PBE+D3(BJ) run on niobium disulfide (NbS2), two-dimensional (2D) nanosheet, bilayer, parallel stacking, S above a hollow site finished: near-Fermi-level density of states (DOS, window half-width ≈ 0.2 eV) = 0.850 states/eV per atom, adhesion energy between the two layers = 0.527 J m-2
DFT (r2SCAN) run on ZrTi2N3 in I4/mmm finished: near-Fermi-level density of states (DOS, window half-width ≈ 0.2 eV) = 0.369 states/eV per atom, intraband plasma frequency ωp (isotropic average) = 6.591 eV, intraband plasma frequency ωp (E ∥ ab) = 7.578 eV, c-axis Drude plasma frequency = 3.936 eV, ρ × λ (directional average) = 7.894 10⁻¹⁶ Ω m², bulk resistivity × MFP, basal plane = 6.189 10⁻¹⁶ Ω m²
DFT-PBEsol run on strontium monosilicide (SrSi) in Cmcm finished: near-Fermi-level density of states (DOS, window half-width ≈ 0.2 eV) = 0.388 states/eV per atom, mean carrier speed at the Fermi energy = 3.822 10⁵ m/s, intraband plasma frequency ωp (isotropic average) = 2.554 eV, ρ × λ (directional average) = 34.20 10⁻¹⁶ Ω m²
DFT-PBE run on ScAu2 in I4/mmm finished: near-Fermi-level density of states (DOS, window half-width ≈ 0.2 eV) = 0.369 states/eV per atom, mean carrier speed at the Fermi energy = 5.651 10⁵ m/s
vdW-DF run on Cu3Au-type Pd3Pb (remark: doubtful: the average over energy may be far from the value at the Fermi level itself, and can even change the other way) finished: near-Fermi-level density of states (DOS, window half-width ≈ 0.2 eV) = 0.342 states/eV per atom
DFT-PBEsol run on PdRuCo8 in P2/m, -3% (010) biaxial strain, out-of-plane dimension fixed finished: near-Fermi-level density of states (DOS, window half-width ≈ 0.2 eV) = 1.292 states/eV per atom, spin polarisation of the electronic states near the Fermi level = -27.22 %, maximum atom-resolved spin moment = 1.653 μB, direction-averaged in-plane stress σip (positive for tension) = -18.08 GPa
DFT-PBE run on D022 niobium trialuminide in I4/mmm finished: near-Fermi-level density of states (DOS, window half-width ≈ 0.2 eV) = 0.138 states/eV per atom
DFT-PBEsol run on cubic tantalum carbide, +1% (001) biaxial strain, out-of-plane dimension fixed finished: near-Fermi-level density of states (DOS, window half-width ≈ 0.2 eV) = 0.320 states/eV per atom, mean carrier speed at the Fermi energy = 9.443 10⁵ m/s, intraband plasma frequency ωp (isotropic average) = 8.191 eV, intraband plasma frequency ωp (E ∥ ab) = 8.191 eV, c-axis Drude plasma frequency = 8.189 eV, ρ × λ (directional average) = 7.009 10⁻¹⁶ Ω m² [expt.: unstrained TaC (Fm-3m): plasma energy = 7.9 eV (fit to optical phase data)]